r²SCAN+rVV10 predicts that triclinic CaF12V2 (No. 2) has a hull distance of 0.0 meV per atom, a cohesive energy of 4.75 eV atom⁻¹ and a mass density of 3.10 g/cm^3. PET-MAD-S 1.6 (machine-learned potential) gives Zr5Pt3 (P-4m2) a stiffness matrix element C44 of 18.72 GPa, a Voigt-Reuss-Hill Poisson ratio ν_VRH of 0.380, a longitudinal wave velocity of the polycrystalline aggregate of 3.945 km/s, a speed of sound (shear waves, polycrystal) of 1.738 km/s and a θD from elastic constants of 218.2 K. When Zr5Pt3 (P63/mcm) is measured, the Debye temperature is 190 K (from the heat capacity, on a polycrystal). r²SCAN+rVV10 predicts that triclinic CrCsO2P2Se5 (No. 1) has a spacing between the uppermost valence band and the next one of like spin of 0.08 eV. PBEsol predicts that Ga5SnP2As2Sb2 (P1) (close pair) (remark: doubtful) has a defect pairing energy (negative when pairing is favourable) of -0.115 eV. r²SCAN+rVV10 predicts that rhombohedral HoRbSe2 (No. 166) has a 4p orbital population per Rb atom (occupied states) of 6.0, a Rb 4p-band center vs. VBM (occupied states) of -10.56 eV, a 5d orbital population per Ho atom (occupied states) of 1.8, a 4p orbital population per Se atom (occupied states) of 4.9 and a Se 4p-band center vs. VBM (occupied states) of -1.59 eV. N12 gives monoclinic Cu2LiMgSc8Zn4 (No. 10) (remark: doubtful: it includes the strain energy of another functional's geometry) an enthalpy of formation of -0.2 eV atom⁻¹. r²SCAN+rVV10 predicts that cubic CuI (110)/tetragonal CuGaS2 (110) has a work of separation of 0.309 J/m^2, a minimum distance across the interface d_min of 2.20 Å and a dipole-induced potential shift at the interface of -0.460 eV. SCAN+rVV10 gives trigonal ClFeKO6 (No. 149) (at 5 gigapascals) an atomic volume of 12 Å3/atom. r²SCAN+rVV10 gives monoclinic Ce2Cs3S6Sc (No. 12) a hull distance of 22 meV per atom, a cohesive energy of 4.88 eV atom⁻¹ and a mass density of 4.30 g/cm^3. r²SCAN+rVV10 predicts that orthorhombic Br4Cs2Cu (No. 62) has an upper limit of the phonon spectrum of 248 cm⁻¹, a highest Γ-point LO phonon wavenumber of 241 cm⁻¹, a centroid of the phonon DOS of 86 cm⁻¹, a Debye temp. (from avg. phonon frequency) of 165 K, a maximum phonon gap width Δω_max of 61 cm⁻¹ and a vibrational zero-point energy of 16.0 meV per atom. HSE06+D3(BJ) predicts that a freestanding sheet of rhombohedral ScSe3Si (No. 148) (number of layers: 4) has a calculated E_gap of 2.1 eV. r²SCAN+U gives tetragonal AlCrGeO6 (No. 102) (at a temperature of 300 K) a κL along a in a single 100 nm grain of 8.9 W/m·K, a κL along b in a single 100 nm grain of 8.9 W/m·K and an intragranular κ_lat along the c axis (grain size 100 nm) of 9.7 W/m·K. SevenNet-0+D3(BJ) (machine-learned potential) gives rhombohedral AlAsGa6P6 (No. 160) a stiffness matrix element C44 of 25.13 GPa, a Voigt-Reuss-Hill Poisson ratio ν_VRH of 0.339, an empirical Vickers hardness estimate of 4.230 GPa, a longitudinal wave velocity of the polycrystalline aggregate of 5.307 km/s, a speed of sound (shear waves, polycrystal) of 2.618 km/s and a θD from elastic constants of 319.8 K. HSE06 predicts that v_Ca–Na_Ca in fluorite CaF2 (remark: Na_Ca–v_Ca(-3) may not be converged) has a (−2/−3) triple acceptor level above the valence band of 2.74 eV and a (−2/−3) triple acceptor level below the conduction band of 6.71 eV. r2SCAN predicts that monoclinic AgCrO6Te (No. 9) has a net magnetization of 0.0 μB per atom. HSE06 with spin–orbit coupling predicts that the interface of InAsP (62.5% P) with Cd0.6875Mg0.3125Se0.8125Te0.1875 on a (110) GaSb substrate has an Ev(InAs0.375P0.625) - Ev(Cd0.6875Mg0.3125Se0.8125Te0.1875) of 0.677 eV, a calculated Eg(InAs0.375P0.625) of 0.579 eV and a calculated Eg(Cd0.6875Mg0.3125Se0.8125Te0.1875) of 1.76 eV. r2SCAN gives Hf5Ru4In (P4/mmm) a Hf–Ru nearest-neighbor distance of 2.78 Å and a Hf–In nearest-neighbor distance of 3.19 Å. HSE06 predicts that orthorhombic Ta3Ti2W3 (No. 71) (ε_[001] = -0.8%, uniaxial) has an average DOS within approximately ±0.2 eV of the Fermi level of 0.718 states/eV per atom, a strain energy of 0.788 meV per atom and a σ_uniaxial (tensile > 0) of -1.522 GPa. HSE06 predicts that orthorhombic O7RuTl3 (No. 55) has a calculated direct band gap of 0.21 eV. r2SCAN gives orthorhombic CoHf3 (No. 44) a Vzz(Co) of 5.25 ×10²¹ V/m², an asymmetry parameter of the electric field gradient at Co of 0.91, an absolute value of the nuclear quadrupole coupling constant of cobalt of 53.3 MHz and a highest-frequency Co NQR line of 10.4 MHz. HSE06 predicts that orthorhombic Ge4SiSn (No. 44) (at 3 gigapascals) has a calculated Eg (direct) of 0.659 eV. r²SCAN+rVV10 gives defect chalcopyrite CdGa2Se4 an electron effective mass in the ab plane of 0.16 m0 and a c-axis electron effective mass of 0.23 m0. Experiment gives it an electron mass of 0.14 m_e (single crystal, 13 K, analysis of measured exciton spectra). r2SCAN gives tetragonal BePa2Pt4Si3 (No. 115) a Pa 6d PDOS at EF (states/eV/Pa atom) of 0.31, a Pa 5f PDOS at EF (states/eV/Pa atom) of 1.08, a Pt 5d PDOS at EF (states/eV/Pt atom) of 0.28 and a Si 3p PDOS at EF (states/eV/Si atom) of 0.21. r²SCAN with HSE06 band edges gives the La_Sr defect in hexagonal Nb2O9Sr4 (No. 176) (site multiplicity 2, Wyckoff letter b, coordinates 0, 0, 0) (remark: further charges may be stable) a (+1/0) donor level above the valence band of 4.32 eV and a (+1/0) donor level below the conduction band of 1.10 eV. r2SCAN predicts that rhombohedral Ag3AmSe3 (No. 148) has a N(EF) with SOC of 0.55 per eV per atom. HSE06+D3 predicts that ZnInAsSe (R3m) has an atomic volume of 25 Å3/atom. r2SCAN gives orthorhombic AlMn2Ru3 (No. 65) a modulus of rigidity (G) of 118 GPa, a modulus of elasticity in tension of 299 GPa, a ν of 0.26, a mass density of 9.15 g/cm^3, a bulk modulus (K) of 212 GPa and a universal elastic anisotropy index of 0.61. r²SCAN with spin–orbit coupling gives rhombohedral Be17Zr2 (No. 166) (remark: The undoped crystal's own electrons and holes change the coefficient by 10 μV/K or more up to 10²¹ per cm³ at 300 K, up to 10²¹ at 600 K and up to 10²¹ at 900 K, and the second set's often at heavier doping and lower temperature too. Those values hang on the overlap, and on giving electrons and holes the same relaxation time) a Seebeck coefficient Sa of the undoped material at room temperature of 5 μV/K, a Seebeck coefficient Sa of the undoped material at 600 K of 8 μV/K, a Seebeck coefficient Sa of the undoped material at 900 K of 11 μV/K, a thermoelectric power of the undoped crystal parallel to the c axis at room temperature of -3 μV/K, a thermoelectric power of the undoped crystal parallel to the c axis at 600 K of -5 μV/K and a thermoelectric power of the undoped crystal parallel to the c axis at 900 K of -5 μV/K. r2SCAN gives monoclinic K2(HCO3)F·H2O (No. 11) a Vzz(K) of -1.42 ×10²¹ V/m², an asymmetry parameter of the electric field gradient at K of 0.43, an absolute value of the nuclear quadrupole coupling constant of potassium of 2.07 MHz, a highest-frequency K NQR line of 1.07 MHz, a Vzz(C) of 2.72 ×10²¹ V/m² and an asymmetry parameter of the electric field gradient at C of 0.93. r2SCAN predicts that tetragonal CuPSiTi (No. 129) has a bare intraband plasma frequency ħω_p of 3.00 eV, a minimum Drude plasma frequency over polarization directions of 2.17 eV, an energy of the lowest plasmon mode of 19.29 eV, a solar absorptance at zero transmittance of 47 %, a visible light transmittance of a 10 nm film of 23 % and a width of the hyperbolic region of 0.00 eV. r2SCAN gives an orthorhombic CdHg4S2Se3(100) slab (No. 44) (slab thickness = 6.4 Å) a γ_surf of 0.3 J/m^2. r²SCAN+rVV10 shifted to the HSE06 gap predicts that monoclinic DyLa2Se6Tl3 (No. 12) has a refractive index for 589 nm light polarised parallel to the b-axis of 2.91, an a-axis refractive index at 589 nm of 2.91 and a n(589 nm, E ⊥ ab) of 2.96.